Computed values

At the HSE12s level, Y8C2BiPb3 (space group Amm2, no. 38) (biaxial ε_∥ = +1.6%, (001) plane) shows a density of electronic states g(E) within roughly 0.4 eV on either side of the Fermi level of 0.392 states/eV per atom. According to DFT-r2SCAN, TiNi12Al3 intermetallic (space group P4/mmm, no. 123) has a site-resolved magnetic moment (Ti) of -0.10 μ_B. At the r2SCAN+rVV10 level, the (101) surface plane of niobium chromium carbide (Nb2Cr2C3) (space group C2/m, no. 12) shows an E_surf of 2.35 J/m^2. At the r2SCAN with HSE06 band edges level, Sb at the Ge position in olivine-type Mg2GeS4 (under the most favorable growth conditions for the defect) shows a formation energy E_f of the defect with charge +1 for a Fermi level at the top of the valence band of -0.83 eV, a formation energy E_f of the defect with charge 0 for a Fermi level at the top of the valence band of 1.22 eV and a formation energy E_f of the defect with charge -1 for a Fermi level at the top of the valence band of 3.58 eV. According to DFT-r2SCAN, Bi2WO6 (space group Aea2) has an E_above_hull of 0.0 meV per atom, a cohesive energy of 5.13 eV atom⁻¹, a ρ_calc of 9.23 g/cc and a formation enthalpy with spin-orbit coupling of -1.732 eV atom⁻¹. When Bi2WO6 (Pca21) is measured, the density is 9.5 g/cm³ and the formation enthalpy is -1441 kJ/mol, or -1.659 eV/atom (oxide-melt solution calorimetry). At the r2SCAN+rVV10 level, UH2Br (space group R-3m, no. 166) shows a density of states effective mass for electrons of 4.1 mₑ, an effective DOS N_c (T = 300 K) of 2.1e+20 per cm³, a CB1–CB2 separation within the CBM spin channel of 0.77 eV, a hole effective mass m_h* of 1.3 mₑ, a m*_DOS,h of 2.1 mₑ and a VB effective density of states at 300 K of 7.8e+19 per cm³. At the r2SCAN+rVV10 level, Y4CAs (space group C2/c, no. 15) shows an average net Bader charge per Y atom of 1.13 e, an average net Bader charge per C atom of -2.44 e and an average net Bader charge per As atom of -2.08 e. At the DFT-r2SCAN level, La4Ni2InGe4 (space group C2/m) shows a second-order elastic constant C11 of 136 GPa, a second-order elastic constant C12 of 65.8 GPa, a second-order elastic constant C13 of 29.7 GPa, a second-order elastic constant C22 of 137 GPa, a second-order elastic constant C23 of 53.0 GPa and a second-order elastic constant C33 of 133 GPa. At the DFT-HSE06 level, the O 1s core level of Cu2MgO4 (space group I41/a) shows an E_B measured from E_VBM of 526.40 eV. According to r2SCAN with HSE06 band edges, O vacancy in Ca3WO6 (space group R-3) (site 18f at 0.03 0.19 0.4, in the growth that favours it most) (remark: further charges may be stable) has a formation energy E_f of the defect with charge +2 for a Fermi level at the top of the valence band of -4.88 eV, a formation energy E_f of the defect with charge +1 for a Fermi level at the top of the valence band of -1.52 eV and a formation energy E_f of the defect with charge 0 for a Fermi level at the top of the valence band of 2.59 eV. At the DFT-r2SCAN level, CaCdZnTe2Se (space group C2) shows a static relative permittivity of 9.4. According to r2SCAN+U, lithium iron plutonium oxide (LiFePuO6) (space group P42nm, no. 102) has a Bader volume averaged over Li sites of 2.9 Å^3, a Bader volume averaged over Fe sites of 7.1 Å^3, a Bader volume averaged over Pu sites of 13.1 Å^3 and a Bader volume averaged over O sites of 13.3 Å^3. At the DFT-r2SCAN level, Ta2Ga2Cu3CaO12 (space group Pn-3, no. 201) shows a vibrational Helmholtz free energy at 50 K of 66 meV per atom, a vibrational Helmholtz free energy at 100 K of 65 meV per atom, a vibrational Helmholtz free energy at 200 K of 56 meV per atom, a vibrational Helmholtz free energy at 298 K of 40 meV per atom, a vibrational Helmholtz free energy at 600 K of -44 meV per atom and a vibrational Helmholtz free energy at 1000 K of -212 meV per atom. According to DFT-r2SCAN, La3LuBeS7 (space group P63) has a calculated direct gap E_g^dir of 1.83 eV. According to DFT-r2SCAN, Ba2CaB2O6 (space group C2/m, no. 12) has a one-dimensional r.m.s. amplitude of vibration of barium atoms at 298 K of 0.091 Å, a one-dimensional r.m.s. amplitude of vibration of calcium atoms at 298 K of 0.080 Å, a one-dimensional r.m.s. amplitude of vibration of boron atoms at 298 K of 0.081 Å and a one-dimensional r.m.s. amplitude of vibration of oxygen atoms at 298 K of 0.102 Å. According to DFT-r2SCAN, ordered AuAlSe1.5Te0.5 (space group C2, no. 5) has a formation energy of -0.52 eV atom⁻¹. At the PET-MAD-S 1.6 (machine-learned potential) level, Na5H3F2 (space group C2/m, no. 12) shows a lowest zone-center optical phonon frequency (negative if imaginary) of 128.3 cm⁻¹. According to r2SCAN with spin–orbit coupling, TiCoRhAl intermetallic (space group F-43m, no. 216) has a rhodium orbital moment m_orb for S ∥ a of 0.003 μ_B. According to DFT-r2SCAN, YNiCu2Ga (space group Imm2) has an imaginary dielectric function ε_2 (interband only) at 3 eV of 7.9 and an imaginary dielectric function ε_2 (interband only) at 5 eV of 5.3. According to DFT-r2SCAN, neutral Al on the Ti site in TiRuNiAl intermetallic (space group F-43m, no. 216) (periodic cell with 32 atoms) has a density of electronic states g(E) within roughly 0.4 eV on either side of the Fermi level of 0.614 states/eV per atom. According to r2SCAN with spin–orbit coupling, BaLaCuSe3 (space group Pnma) has a VB spin splitting of 0.00 meV, a valence-band spin-splitting coefficient α of 0.00 eV Å, a SOC-induced conduction-band spin splitting of 0.00 meV and a conduction band spin splitting parameter α_c of 0.00 eV Å. At the DFT-r2SCAN level, Rh7In (space group Fm-3m) shows an imaginary dielectric function ε_2 (interband only) at 0.5 eV of 128, an imaginary dielectric function ε_2 (interband only) at 0.75 eV of 59, an imaginary dielectric function ε_2 (interband only) at 1 eV of 55, an imaginary dielectric function ε_2 (interband only) at 1.25 eV of 54, an imaginary dielectric function ε_2 (interband only) at 1.5 eV of 39 and an imaginary dielectric function ε_2 (interband only) at 2 eV of 19. At the DFT-r2SCAN level, the (100) surface plane of CaCr2Al10 intermetallic (space group P4/nmm, no. 129) (outermost layer a half-occupied layer of Al, subsurface 4 Al, CrAl, CrAl, 4 Al, 4 Al, Ca2Cr2Al2, 4 Al, 4 Al, CrAl, CrAl, 4 Al, 4 Al and Ca2Cr2Al2 and, on the other side, outermost layer a half-occupied layer of Al, subsurface Ca2Cr2Al2, 4 Al, 4 Al, CrAl, CrAl, 4 Al, 4 Al, Ca2Cr2Al2, 4 Al and 4 Al) shows a mean surface energy γ of 1.29 J/m^2 and a directionally averaged mean tensile surface stress f of 0.4 N/m. According to r2SCAN+U, MgCoFe2Ti3P6O24 (space group P1, no. 1) has a ΔE to next VB (same spin) of 0.24 eV and an energy separation between the spin-up and spin-down valence-band maxima of 2.27 eV. According to r2SCAN+rVV10, Ag3IrCl7 (space group Cm) has a N(E_F) including spin-orbit coupling of 0.52 per eV per atom. According to r2SCAN shifted to the HSE06 gap, Cs3NdNb2O8 (space group P-3m1) (remark: 4f levels left out) has a direct absorption edge (α = 1 μm⁻¹) of 5.93 eV, a calculated onset–gap separation (E_onset − E_gap) of 0.09 eV, a direct absorption edge (α = 10 μm⁻¹) of 6.35 eV, a direct optical absorption coefficient α at λ = 589 nm of 0.00 per μm and a maximum theoretical PV efficiency for a 0.5-micrometer-thick absorber (direct absorption only) of 0.0 %. According to DFT-r2SCAN, Co0.39B0.23Fe0.21Zr0.17 glass (remark: a learned potential made the glass) has a harmonic c_V at 100 K of 0.218 J/(g K), a harmonic c_V at 150 K of 0.302 J/(g K), a harmonic c_V at 200 K of 0.352 J/(g K), a harmonic c_V at 250 K of 0.385 J/(g K), a harmonic c_V at 300 K of 0.406 J/(g K) and a harmonic c_V at 400 K of 0.432 J/(g K). At the DFT-HSE06 level, cesium copper neptunium telluride (CsCuNpTe3) (space group Cmcm, no. 63) shows a calculated direct gap E_g^dir of 1.47 eV. According to r2SCAN+rVV10, amorphous Se0.44S0.31Sb0.25 (remark: a learned potential made the glass) has a density d of 4.30 g/cc. According to r2SCAN+rVV10, VBSe3 (space group R-3, no. 148) (evaluated at temperature T = 600 K) (remark: metallic, and in good metals electrons carry most of the heat; the lattice part leaves out scattering by electrons, so may be too high) has a phonon thermal conductivity in the a direction inside one 100 nm grain of 3.5 W/(m K), a lattice contribution to the thermal conductivity along b within one grain of size 100 nm of 3.5 W/(m K) and a lattice thermal conductivity κ_L of an individual 100 nm crystallite along the c axis of 0.64 W/(m K). According to r2SCAN+rVV10, Y2GeI2 (space group R-3m) has an E_above_hull of 0.0 meV per atom, a cohesive energy of 4.58 eV atom⁻¹, a ρ_calc of 5.16 g/cc and a formation enthalpy with spin-orbit coupling of -1.438 eV atom⁻¹. At the DFT (LDA) level, thallium vanadium fluoride (TlVF6) (space group R-3m, no. 166) shows a calculated VBM–CBM gap of 1.40 eV.